r2SCAN meta-GGA run on kesterite Cu2ZnGeS4 [I-4] finished: constant-volume specific heat capacity at 298 K = 0.457 kJ/(kg K)
r2SCAN+rVV10 shifted to the HSE06 gap run on C21H13ClO [P-1, no. 2] finished: index of refraction at 589 nm along a principal axis tilted 34° from a = 1.71, n(589 nm) at 52° from the b axis = 2.13, refractive index at 589 nm at 30° to the c axis = 2.53
HSE06 hybrid DFT run on Sr2CaWO6 [P2_1/c, no. 14] finished: HSE06 minimum same-k energy spacing from the lowest conduction band to the next near the conduction band minimum (up to 5 eV) = 0.05 eV
r2SCAN+rVV10 with HSE06 band edges run on Bi2Se2S [R3m], Pb on Bi's site, site 3a at 0 0 0.2 finished: E(−1/0) - E_VBM = 0.00 eV, E_CBM - E(−1/0) = 1.11 eV
r2SCAN meta-GGA run on cassiterite (stannic oxide) finished: shear modulus G = 99 GPa, tensile modulus = 255 GPa; vs measured: shear modulus 101.7 GPa, Young's modulus 233 GPa
r2SCAN+rVV10 run on La6Ge2PN [P21/c] finished: ⟨q_Bader⟩(La) = 1.25 e, ⟨q_Bader⟩(Ge) = -1.92 e, ⟨q_Bader⟩(P) = -1.81 e, ⟨q_Bader⟩(N) = -1.83 e
r2SCAN meta-GGA run on KGa5SnP6 [P3m1, no. 156], (11-20) surface finished: E_vac − E_VBM = 3.93 eV
r2SCAN meta-GGA run on Ni6GaAl5 [Cmmm, no. 65] finished: elastic stiffness constant C11 = 319 GPa, elastic stiffness constant C12 = 60.2 GPa, elastic stiffness constant C13 = 152 GPa, elastic stiffness constant C22 = 319 GPa, elastic stiffness constant C23 = 152 GPa, elastic stiffness constant C33 = 228 GPa
PBEsol+SOC run on MgTiAuZn [F-43m] finished: formation energy = -0.35 eV per atom
r2SCAN meta-GGA run on Zn2VO4 [Imma, no. 74] finished: largest local moment = 0.77 μB, net magnetization = 0.00 T, magnetic energy difference ΔE = E_other − E_FM (lowest-energy other order) = -15 meV per magnetic atom
SG4 run on Ta5Ru [Cmmm] finished: DOS within ~0.2 eV of E_F = 0.789 states/eV per atom
r2SCAN meta-GGA run on Sc5GeS5 [C2/m, no. 12] finished: shear modulus G = 58 GPa, tensile modulus = 142 GPa
r2SCAN shifted to the HSE06 gap run on Ce2Te4O11Cl2 [P-1, no. 2] finished: n(589 nm) at 27° from the b axis = 2.06, index of refraction at 589 nm along a principal axis tilted 39° from a = 2.17, index of refraction at 589 nm along a principal axis tilted 56° from a = 2.28
r2SCAN meta-GGA run on CsReO2Cl4 [P21/c] finished: volume per atom = 26.4 Å³ per atom; vs measured: volume 24.96 Å³/atom (110 K, diffraction)
r2SCAN meta-GGA run on Y5MgAl3 [P6_3/mcm, no. 193] finished: ω_p = 2.17 eV, root mean square (RMS) electron velocity on the Fermi surface = 2.44 ×10⁵ m/s, product of resistivity and mean free path = 27.7 ×10⁻¹⁶ Ω m², lowest Drude plasma frequency = 1.81 eV, largest intraband plasma frequency = 2.75 eV, resistivity scaling figure of merit ρλ for the best axis = 19.3 ×10⁻¹⁶ Ω m²
SevenNet-0 (machine-learned potential) run on TlCdFCl2 [P2_1/m, no. 11] (remark: doubtful: it includes the strain energy of another functional's geometry) finished: formation energy = -1.43 eV per atom
r2SCAN meta-GGA run on HfCuSn [P63mc], +2% uniaxial strain along [1-100], other dimensions held finished: calculated bandgap = 0.00 eV
HSE06 + SOC run on CaTa2O3(PO4)2 [C2/c, no. 15], holes finished: Seebeck coefficient α for a doping density of 1e+18/cm³ at 900 K = 798 μV/K, Seebeck coefficient α for a doping density of 1e+19/cm³ at 900 K = 600 μV/K, Seebeck coefficient α for a doping density of 1e+20/cm³ at 900 K = 402 μV/K, Seebeck coefficient α for a doping density of 1e+21/cm³ at 900 K = 214 μV/K
GGA-PBEsol run on SrAg3 [Pnma] finished: formation energy = -0.20 eV per atom
r2SCAN meta-GGA run on NbCo2B2 [Cmc2_1, no. 36] finished: volume per atom = 9.6 Å³ per atom
r2SCAN meta-GGA run on WNiSi [Pnma, no. 62] finished: R at λ = 450 nm = 49 %, R at λ = 550 nm = 50 %, R at λ = 633 nm = 48 %, R at λ = 650 nm = 48 %
r2SCAN meta-GGA run on Ca2MgP2 [Cmc21] (remark: signs depend on the cell's orientation) finished: d15 = 1.0 pC/N, d24 = -6.3 pC/N, d31 = 1.1 pC/N, d32 = -6.9 pC/N, d33 = 8.5 pC/N
r2SCAN+rVV10 run on Rb3Ag2HgBr9 [P-3m1, no. 164] finished: Fermi-level DOS including spin-orbit effects = 0.23 per eV per atom
r2SCAN+rVV10 run on Sn4S3SeTe4 [P3m1] finished: lowest Γ-point phonon frequency excluding acoustic modes (imaginary reported as negative) = 14.84 cm^-1